Simulation summary

Task: estimate the r2SCAN meta-GGA result for NbGe2 in P6422.
Answer: energy above hull 0.0 meV/atom, cohesive energy 5.06 eV/atom, states at Fermi level 0.47 per eV per atom, unenhanced Sommerfeld coefficient 3.33 mJ/(mol K²) and density 8.15 g/cm³
In the lab, it shows a Sommerfeld coefficient of 7.35 mJ/(mol K²) (by heat capacity, on a single crystal) and a density of 8.2 g/cm³ (CrSi2 type, x-ray density).

Q: What does r2SCAN meta-GGA give for La₂PdAu₂ in No. 12?
A: The energy above hull is 0.0 meV/atom, the cohesive energy is 4.66 eV/atom, the states at Fermi level is 0.56 per eV per atom, the unenhanced Sommerfeld coefficient is 6.55 mJ/(mol K²), the density is 10.27 g/cm³ and the formation energy with spin-orbit coupling is -0.914 eV/atom.

Q: What does r2SCAN meta-GGA give for Cu₁₀Sn₃ alloyed with Zn at 6 of 20 Cu positions and Ga at 3 of 6 Sn positions?
A: The volume change on forming from the elements is -7.61 %, the heat of formation is -0.0288 eV/atom and the energy above competing phases is 0.075 eV/atom.

Q: What does PBEsol+DMFT give for CaTiNiAs₂ in No. 119?
A: The electronic heat capacity coefficient γ is 2.115 mJ/(mol K²).